Simulation summary

Task: estimate the DFT-PBE result for BiSrLiTe (I4/mmm, tetragonal) (wavelength: 633, thickness: 10).
Answer: lowest principal plasma energy 0.17 eV, width of the transparency window above the lowest plasmon 0.00 eV, reflectance at 633 nm 37 %, quasi-static Q_LSPR (−ε1/ε2) at 633 nm 0.00, CIE 1976 lightness (L*) 53 and redness (a*) 16

Q: What does DFT (r2SCAN) give for Na3TcO4 (Pmn21)?
A: The mean atomic volume is 14.3 Å³ per atom.

Task: estimate the hybrid DFT (HSE06) result for Mg5CaP4 (P-3m1, trigonal).
Answer: magnetic moment 0.00 Bohr magnetons per atom

Q: What does r²SCAN+rVV10 give for CuAu-ordered GaAlAs2 (P-4m2)?
A: The ρ_calc is 4.53 g/cm³, the decomposition energy (negative if stable) is 4 meV/atom and the atomisation energy per atom is 3.74 eV per atom.

Task: estimate the HSE (25% exact exchange in Si, 33% in Ge) defect energies with mass action result for Ga-doped (10^20 cm⁻³) SiGe with x_Ge = 45% and a growth temperature of 600 °C (remark: in holes, at the solubility limit).
Answer: log10 of the doping limit in cm⁻³ 19.62

Task: estimate the DFT (r2SCAN) result for AlScAc2O6 (Fm-3m, cubic).
Answer: high-frequency dielectric constant 4.45

Q: What does r²SCAN, from the Fermi surface give for ScCuSn (P63mc)?
A: The ⟨ωp⟩ is 1.98 eV.

Task: estimate the HSE06 with spin-orbit coupling result for Li2SeI6 (C2/m).
Answer: theoretical E_gap 1.45 eV

Experimentally, ZnO (P63mc) has a Young's modulus of 122 GPa (single crystal), a transverse speed of sound of 2.73 km/s (303 K) and a Debye temperature of 419 K (298 K, from elastic constants, sound velocities). Experimentally, ZnO (zincite, P63mc) has a shear modulus of 44.2 GPa (polycrystal, 298 K, 99% dense, ultrasonic interferometry).
Task: estimate the vdW-DF-cx result for ZnO (F-43m).
Answer: modulus of rigidity (Hill average) 42.74 GPa, Hill-averaged Young's modulus 118.3 GPa, elastic stiffness coefficient c44 66.86 GPa, aggregate shear-wave velocity VS 2.763 km/s and θD^el 405.0 K

Q: What does DFT (r2SCAN) give for Cu4Mg5Na2 (I4/mmm, tetragonal)?
A: The magnetic moment is 0.00 Bohr magnetons per atom.

Task: estimate the DD-r²SCANH result for CaK3HP2O8 (C2/m, monoclinic).
Answer: theoretical E_gap 9.41 eV

As measured, SnCsIBr2 (alloy, Pm-3m) has a band gap of 1.65 eV (optical absorption onset).
Task: estimate the hybrid DFT (HSE06) result for SnCsIBr2 (P4/mbm, tetragonal).
Answer: theoretical direct band gap 0.85 eV